DFT results

## AuSbO4 in No. 15
DFT-r2SCAN results
m*_DOS (electrons): 8.6 mₑ
effective density of states in the conduction band at 300 K: 6.3e+20 cm^-3
ΔE to next CB: 0.00 eV
hole mass: 7.5 mₑ
m_h* (DOS): 7.9 mₑ
effective density of states at the valence band edge at 300 K: 5.6e+20 cm^-3

## C16H12N6S4Zn in No. 2
r2SCAN+rVV10 results
energy above the ground-state hull: 187 meV atom⁻¹
cohesive energy per atom: 5.01 eV atom⁻¹
volumetric mass density: 1.70 g/cm³

## AlCaPO in No. 26
DFT-r2SCAN results
remark: elastically unstable
elastic stiffness C11: 134 GPa
elastic stiffness C12: 70.3 GPa
elastic stiffness C13: 20.4 GPa
elastic stiffness C22: 98.7 GPa
elastic stiffness C23: 40.0 GPa
elastic stiffness C33: 204 GPa

## Rh2BaB2N in No. 139
DFT-r2SCAN results
main component V_zz of the EFG tensor at B: -1.40 ×10²¹ V/m²
(V_xx − V_yy)/V_zz at the B site: 0.00
magnitude of the B quadrupole coupling constant: 1.37 MHz
highest zero-field quadrupole resonance frequency of the B nuclei: 0.685 MHz
main component V_zz of the EFG tensor at N: 1.27 ×10²¹ V/m²
(V_xx − V_yy)/V_zz at the N site: 0.00

## GaS in No. 166
r2SCAN+rVV10 results
remark: without LO-TO splitting
maximum zone-center phonon frequency (no LO-TO splitting): 366 1/cm
observed: GaS (3R rhombohedral R-3m): highest zone-centre phonon 362 cm⁻¹ (film, Raman)

## cuprite (Cu2O), +1.5% uniaxial strain along [111]
DFT-r2SCAN results
cell volume per atom: 12.8 Å³/atom
observed: unstrained Cu2O (Pn-3m): volume 12.96 Å³/atom (diffraction)

## CrDyTeO6 in No. 163
r2SCAN+U results
shear modulus: 82.0 GPa
Young's modulus: 211 GPa
Poisson's ratio (μ): 0.29
volumetric mass density: 6.60 g/cm³
bulk modulus: 161 GPa
universal anisotropy index A^U: 0.49

## Ru3Ni2Sc6 in No. 71
SOGGA results
E_form: -0.42 eV atom⁻¹

## HfZrS3Te in No. 156, -0.5% biaxial strain in the (0001) plane
r2SCAN+rVV10 results
electronic DOS in a window of about ±0.2 eV centered on the Fermi energy: 0.230 states/eV per atom
E(ε) − E(0): 0.653 meV atom⁻¹
mean in-plane normal stress in the tension-positive convention: -0.663 GPa

## Ni4MgCa2P3 in No. 115
DFT-r2SCAN results
cell volume per atom: 14.8 Å³/atom

## C18H10O3S3 in No. 2
r2SCAN+rVV10 results
m*_DOS (electrons): 4.0 mₑ
effective density of states in the conduction band at 300 K: 2e+20 cm^-3
ΔE to next CB: 0.36 eV
hole mass: 4.4 mₑ
m_h* (DOS): 4.1 mₑ
effective density of states at the valence band edge at 300 K: 2e+20 cm^-3

## KBa23Co7O40N in No. 5
DFT-HSE06 results
remark: the magnetic order is undecided
total magnetic moment per atom: 0.07 Bohr magnetons per atom